Computed values

We ran r2SCAN meta-GGA on LiBa3TaO6 (space group R-3c) and found that its hole effective mass in the ab plane is 6.4 m_0 and its hole mass parallel to the c-axis is 2.6 m_0.

We ran r2SCAN meta-GGA on SnSrS2 (space group Cm) and found that its calculated largest spacing between adjacent energy levels near the Fermi level is 0.672 eV and its calculated electronic gap between occupied and empty levels is 0.672 eV.

We ran r2SCAN+rVV10 on HoSrNaBr6 (space group P-31c) and found that its electric field gradient (EFG) Vzz at sodium nuclei is 0.094 ×10²¹ V/m², its quadrupole asymmetry parameter for sodium is 0.00, its magnitude of e²qQ/h at the Na site is 0.236 MHz, its maximum sodium nuclear quadrupole resonance (NQR) frequency is 0.118 MHz, its electric field gradient (EFG) Vzz at strontium nuclei is 1.99 ×10²¹ V/m² and its quadrupole asymmetry parameter for strontium is 0.00.

When L12 CrPt3 (space group Pm-3m) is calculated with r2SCAN meta-GGA (remark: the magnetic order is undecided), the maximum local magnetic moment is 3.14 μ_B, the μ_0M_s is 0.00 T, the magnitude of the spin polarization at the Fermi level is 0.00 % and the energy change from FM to the most stable non-FM ordering is -3 meV per magnetic atom. Measurements on it find an ordered moment of 2.88 μB (for Cr, polarized neutron diffraction) and a saturation moment per atom of 0.63 μB (spontaneous magnetization).

When SnCeNaCl6 (space group P-31c) is calculated with r2SCAN+U, the energy above hull (E_hull) is 58 meV/atom and the ρ_calc is 3.09 g cm⁻³.

When Sb-121 Mossbauer data on Au2Ba3Sb2 (space group C2/m) is calculated with r2SCAN+rVV10, the chemical isomer shift of antimony with respect to InSb is 0.13 mm/s, the Sb Mössbauer quadrupole coupling constant e²qQ is -14.56 mm/s, the electric field gradient (EFG) Vzz at antimony nuclei is 33.2 ×10²¹ V/m² and the quadrupole asymmetry parameter for antimony is 0.57.

We ran GGA-PBEsol on KRuBi2O6 (space group R3) (-2.4% biaxial strain in the (0001) plane) and found that its total magnetic moment per atom is 0.11 μB/atom.

When Nb21S8 (space group I4/m) (evaluated at temperature T = 300 K) is calculated with r2SCAN meta-GGA (remark: metallic, and in good metals electrons carry most of the heat; the lattice part leaves out scattering by electrons, so may be too high), the κL ∥ a (within one 100 nm grain) is 2.8 W m-1 K-1, the lattice thermal conductivity along the b axis within a single 100 nm grain is 2.8 W m-1 K-1 and the c-axis lattice thermal conductivity of a single 100 nm grain is 10 W m-1 K-1.

We ran r2SCAN meta-GGA on AuTi2ZrN (space group P4/mmm) and found that its ε2^inter(3 eV) is 11 and its ε2^inter(5 eV) is 7.2.

When TiCu6Be6 (space group Immm) is calculated with r2SCAN meta-GGA, the atomic volume is 10.1 Å3/atom.

We ran SevenNet-0 (machine-learned potential) on PbTe2 (space group I4/mcm) ([110]–[001] shear strain: +6.75%) (remark: without LO-TO splitting) and found that its ω_max(Γ) is 170 cm⁻¹.

We ran DFT-LDA on CuIrCa2N2 (space group Pmmm) (remark: doubtful: it includes the strain energy of another functional's geometry) and found that its E_f is -0.79 eV per atom.

When IrBaF6 (space group R-3m) is calculated with GGA-PBEsol, the bulk modulus B0 is 55 GPa.

We ran PBEsol+DMFT at 600 K with a fixed double counting on NiMnAs (space group Pnma) and found that its magnetic-ion character at the poorer band edge in DMFT, set to 0 if gapless or if a wide band determines the gap is 0.00 %.

We ran r2SCAN meta-GGA on a random solid solution of Y0.238Mg0.762NiSb (space group F-43m) and found that its mixing energy is 33.4 meV/atom, its solid-solution interaction parameter W is 0.553 eV per shared site, its ρ_calc is 6.37 g cm⁻³ and its excess volume relative to Vegard's law is 1.0 %.

When Mn2Eu2BaO7 (space group Cmcm) is calculated with HSE06 hybrid DFT, the calculated band gap in one spin channel is 4.58 eV.

We ran r2SCAN meta-GGA on ZnBi2F8 (space group C2/m) and found that its E_f is -2.58 eV per atom.

When SnCr2RbO8 (space group C2/m) is calculated with r2SCAN+U, the Sn 5p PDOS per atom integrated over occupied states is 0.8, the centre of gravity of the occupied Sn 5p states with respect to the Fermi energy is -6.60 eV, the O 2p PDOS per atom integrated over occupied states is 4.8 and the centre of gravity of the occupied O 2p states with respect to the Fermi energy is -4.46 eV.

When BaCdAsF (space group P4/nmm) is calculated with r2SCAN + SOC, the intrinsic electrical conductivity divided by the relaxation time at 600 K is 3.9e-05 ×10¹⁸ per Ω m s and the intrinsic electrical conductivity divided by the relaxation time at 900 K is 0.0037 ×10¹⁸ per Ω m s.

When ZnLaCsSe3 (space group Cmcm) is calculated with r2SCAN+rVV10, the energy above hull (E_hull) is 0.0 meV/atom, the cohesion energy is 4.14 eV per atom and the ρ_calc is 4.94 g cm⁻³.

We ran r2SCAN+rVV10 on C2H8AuClN4S2 (space group C2/c) and found that its me* is 1.30 m_0.

We ran MACE-MPA-0 (machine-learned potential) on CrTa2Ti (space group P4/mmm) and found that its minimum optical phonon frequency ω_min at the Γ point (imaginary modes negative) is 75.99 cm⁻¹.

We ran r2SCAN meta-GGA on ferroelectric NbLiO3 (space group R3c) (+1% isotropic strain within the (11-20) plane) and found that its minimum optical phonon frequency ω_min at the Γ point (imaginary modes negative) is 153.0 cm⁻¹.

When NbOF3 (space group Aem2) is calculated with r2SCAN+rVV10, the Pugh's ratio B/G is 1.28, the longitudinal acoustic velocity is 5.06 km s⁻¹, the transverse acoustic velocity is 3.13 km s⁻¹, the Debye velocity is 3.45 km s⁻¹, the Debye temperature (ΘD) is 440 K and the amorphous limit of the lattice thermal conductivity is 1.2 W m-1 K-1.

When AgGaAt4 (space group I-4) is calculated with r2SCAN shifted to the HSE06 gap + SOC, the zero-frequency electronic refractive index is 2.48, the ion-clamped dielectric constant is 6.14, the refractive index at a wavelength of 589 nm is 2.89, the optical birefringence (λ → ∞) is 0.018, the refractive-index anisotropy at 589 nm is 0.065 and the photon energy hν at the 1 per micron onset of direct absorption is 1.51 eV.

When RhTaTi (space group C2/m) is calculated with r2SCAN meta-GGA, the NN Ti–Rh separation is 2.70 Å and the NN Ta–Rh separation is 2.72 Å.

We ran GGA-PBEsol on AlIrCeH2 (space group P63/mmc) and found that its unit-cell edge length a is 4.362 Å and its unit-cell edge length c is 7.943 Å.

We ran r2SCAN meta-GGA on carbon substituting for nitrogen adjacent to an aluminum vacancy in w-AlN (remark: C_N–v_Al can rearrange into a lower defect) and found that its trap level Et − Ev (-3/-2) is 2.65 eV.

When C10H11BrClNO3 (space group P21) is calculated with HSE06 hybrid DFT, the calculated electronic band gap is 4.76 eV.

When ZnTe (space group P6422) is calculated with r2SCAN+rVV10, the Pugh's ratio B/G is 1.83, the longitudinal acoustic velocity is 3.97 km s⁻¹, the transverse acoustic velocity is 2.23 km s⁻¹, the Debye velocity is 2.48 km s⁻¹, the Debye temperature (ΘD) is 251 K and the amorphous limit of the lattice thermal conductivity is 0.54 W m-1 K-1. In experiments on ZnTe (F-43m), the longitudinal speed of sound is 3.8 km/s (298 K). In experiments on ZnTe (zincblende, F-43m), the Debye temperature is 223 K (from elastic constants, low-temperature limit).

When Ga7In6 (space group R-3m) is calculated with r2SCAN meta-GGA, the E_f is 0.10 eV per atom.

When SrAgKCl4 (space group P21/m) is calculated with HSE06 hybrid DFT, the calculated electronic band gap is 4.68 eV.